Simulation summary

* Bi3AlTeCl4 (R-3m, rhombohedral): r2SCAN+rVV10 formation energy from the elements -1.05 eV/atom
* tantalum carbide (TaC) (R3m, rhombohedral): DFT-PBEsol density of states N(E) averaged over approximately E_F ± 0.2 eV 0.455 states/eV per atom
* lithium bismuthate (LiBiO3) (R-3, rhombohedral): DFT-r2SCAN (remark: without LO-TO splitting) highest-frequency Γ mode without LO–TO splitting 563 1/cm
* KPdSn4 (I4/mcm): DFT-r2SCAN magnetization M 0.00 μB per atom
* Ba2PdP3 (P21/c, monoclinic): r2SCAN+rVV10 minimum plasma energy over polarizations 1.03 eV, solar absorptance α_s (flat surface) 66 %, plasmonic figure of merit −ε′/ε″ at 633 nm 0.00, R(633 nm) 34 %, T_vis (daylight, 10 nm thick film) 42 %, reflectance difference between polarizations at 633 nm 21 points
* fluorite-type silica: r2SCAN+D4 (remark: doubtful: it includes the strain energy of another functional's geometry) formation energy from the elements -1.78 eV/atom; vs experimental value: SiO2 (α): formation enthalpy -910.7 kJ/mol, or -3.146 eV/atom (single crystal, 298.15 K, calorimetry)
* Li2RhAl (F-43m, cubic), on the lattice of Li2AgAl: DFT (LDA) lowest optical phonon frequency at Γ (imaginary shown as negative) 173.2 1/cm
* LuCd3 (Cmcm, orthorhombic): DFT-r2SCAN V/N 22.4 Å³/atom; vs experimental value: volume 22.39 Å³/atom (diffraction)
* K3BeH5 (I4/mcm): r2SCAN+rVV10 mass per unit volume 1.57 g/cm3, energy relative to competing phases 5 meV atom⁻¹, cohesive energy (E_coh) 2.41 eV/atom
* CuZnSb (F-43m): DFT-r2SCAN magnetization M 0.00 μB per atom
* CuCo2CrO4 (C2/m, monoclinic), +1% biaxial strain in the (001) plane: DFT-PBEsol V/N 10.0 Å³/atom
* ordered Cd0.5Zn0.5Se(103) surface (P-4m2, tetragonal): r2SCAN+rVV10 surface energy 0.30 J/m²